1. NiAs-type MgTe (P63/mmc): HSEsol volume 25.6 Å3/atom [experimental value: MgTe (P63mc): volume 33.00 Å³/atom (diffraction)]
2. Ga3 Mn1 O6 (C2/m): r²SCAN volume 13.0 Å3/atom
3. NaBiSn2Te4 (P2/m): r²SCAN+rVV10 volume 31.6 Å3/atom
4. tetragonal SiS2 (I-42d), -1.5% biaxial strain in the (001) plane: PBE+D3(BJ) volume 20.7 Å3/atom [experimental value: unstrained SiS2 (I-42d): volume 21.34 Å³/atom (diffraction)]
5. Bi2 Ca1 Mg1 (P4/nmm): r²SCAN volume 30.0 Å3/atom
6. Al1 As2 B1 (R3m), ε_biax = -0.75% in the (0001) plane: GGA-PBE volume 18.5 Å3/atom
7. O6 Sc1 Y3 (R3): r²SCAN volume 13.8 Å3/atom
8. N3 Rb1 Zn4 (R-3m): r²SCAN volume 13.6 Å3/atom
9. Fe1 La1 O4 Sr1 (I4mm): r²SCAN volume 13.5 Å3/atom
10. La1 Nb1 Se4 (C2/c): GGA-PBEsol volume 25.7 Å3/atom
11. Mo1 O3 (P21/c): r²SCAN+rVV10 volume 12.9 Å3/atom [experimental value: Mo1 O3 (Pnma): volume 12.69 Å³/atom (diffraction)]
12. Fe5 Si2 Ti1 (R-3m): r²SCAN+rVV10 volume 10.9 Å3/atom